DFT results

Crystal, Space group, Case, expt., Method, Remark, Result
RhPt2Ge4, R-3m, -, -, DFT-r2SCAN, -, convex hull distance ΔE_hull 104 meV/atom; E_coh 4.98 eV per atom; electronic density of states at the Fermi level N(E_F) 0.34 per eV per atom; band-structure Sommerfeld coefficient γ_band 5.53 mJ/(mol K²); density ρ 10.81 g cm⁻³; formation energy E_f calculated with spin–orbit coupling (SOC) -0.353 eV per atom
MoAlO4, Cmmm, -, -, PBEsol+DMFT, -, Sommerfeld coefficient γ 4.950 mJ/(mol K²)
amorphous Si51B31Al18 oxide, -, -, -, r2SCAN+rVV10, a learned potential made the glass, vibrational entropy S_vib at 300 K 1.67 k_B per atom; ZPE 110 meV/atom
ZrPdSi3, P2/m, -, -, DFT-r2SCAN, -, convex hull distance ΔE_hull 98 meV/atom; E_coh 5.29 eV per atom; electronic density of states at the Fermi level N(E_F) 0.22 per eV per atom; band-structure Sommerfeld coefficient γ_band 2.65 mJ/(mol K²); density ρ 5.67 g cm⁻³
EuGe2-type BaSi2, -, under an applied pressure of 2 GPa, "BaSi2 (Pnma) at ambient pressure: linear thermal expansion coefficient = 8.2 10⁻⁶/K (293 to 923 K), linear thermal expansion coefficient = 8.4 10⁻⁶/K (300 to 1373 K)", DFT-r2SCAN, -, minimum optical phonon frequency ω_min at the Γ point (imaginary modes negative) 146.6 cm-1; mean coefficient of linear thermal expansion at T = 300 K 8.698 10⁻⁶/K; CTE perpendicular to c at 300 K 8.648 10⁻⁶/K; linear thermal expansion coefficient parallel to the c axis at 300 K 8.798 10⁻⁶/K; thermodynamic Grüneisen parameter γ_th at 300 K 1.071; molar heat capacity at constant pressure and 300 K 68.88 J/(mol K)
Hf4FeCuP2, Pm, +2% [001] uniaxial strain, -, PBEsol+DMFT, -, Sommerfeld coefficient γ 13.656 mJ/(mol K²)
MnRhGe, Pnma, -, -, DFT-r2SCAN, -, convex hull distance ΔE_hull 23 meV/atom; E_coh 4.69 eV per atom; electronic density of states at the Fermi level N(E_F) 0.26 per eV per atom; band-structure Sommerfeld coefficient γ_band 1.86 mJ/(mol K²); density ρ 8.57 g cm⁻³
LaAu12Al6, R-3m, -, -, DFT-r2SCAN, -, convex hull distance ΔE_hull 73 meV/atom; E_coh 3.90 eV per atom; electronic density of states at the Fermi level N(E_F) 0.24 per eV per atom; band-structure Sommerfeld coefficient γ_band 10.6 mJ/(mol K²); density ρ 12.49 g cm⁻³; formation energy E_f calculated with spin–orbit coupling (SOC) -0.408 eV per atom
FeVMoO7, P-1, -, -, r2SCAN+U, -, phonon entropy at 50 K 19 J/(mol K); phonon entropy at 100 K 59 J/(mol K); phonon entropy at 200 K 140 J/(mol K); phonon entropy at 298 K 206 J/(mol K); phonon entropy at 600 K 350 J/(mol K); phonon entropy at 1000 K 470 J/(mol K)
La2Zn5In3, Ibam, -, -, DFT-r2SCAN, -, convex hull distance ΔE_hull 20 meV/atom; E_coh 2.70 eV per atom; electronic density of states at the Fermi level N(E_F) 0.30 per eV per atom; band-structure Sommerfeld coefficient γ_band 7.1 mJ/(mol K²); density ρ 7.17 g cm⁻³
TaTiC, P31m, -, -, PBEsol+DMFT, -, Sommerfeld coefficient γ 4.554 mJ/(mol K²)
layered perovskite Sr2RuO4, -, under an applied pressure of 5 GPa, "Sr2RuO4 (I4/mmm): Sommerfeld coefficient = 38.22 mJ/(mol K²) (from 1.5 to 7 K, from the heat capacity, on a single crystal)", PBEsol+DMFT, -, Sommerfeld coefficient γ 16.730 mJ/(mol K²)
LaCo3Ga2, P6/mmm, -, -, DFT-r2SCAN, -, convex hull distance ΔE_hull 158 meV/atom; E_coh 4.22 eV per atom; electronic density of states at the Fermi level N(E_F) 0.71 per eV per atom; band-structure Sommerfeld coefficient γ_band 10.02 mJ/(mol K²); density ρ 8.11 g cm⁻³
a-(ZnO)0.656(SnO2)0.251(In2O3)0.093, -, -, -, r2SCAN+rVV10, a learned potential made the glass, vibrational entropy S_vib at 300 K 2.71 k_B per atom; ZPE 60.7 meV/atom
Mg4Rh2Bi5, P2/m, -, -, DFT-r2SCAN, -, convex hull distance ΔE_hull 94 meV/atom; E_coh 2.87 eV per atom; electronic density of states at the Fermi level N(E_F) 0.38 per eV per atom; band-structure Sommerfeld coefficient γ_band 9.9 mJ/(mol K²); density ρ 8.43 g cm⁻³; formation energy E_f calculated with spin–orbit coupling (SOC) -0.200 eV per atom
SrCaN4, C2, -, -, DFT-r2SCAN, -, molar heat capacity at constant volume at 50 K 20.4 J/(mol K); molar heat capacity at constant volume at 100 K 60.0 J/(mol K); molar heat capacity at constant volume at 200 K 103.2 J/(mol K); molar heat capacity at constant volume at 298 K 118.8 J/(mol K); molar heat capacity at constant volume at 600 K 136.2 J/(mol K); molar heat capacity at constant volume at 1000 K 143.4 J/(mol K)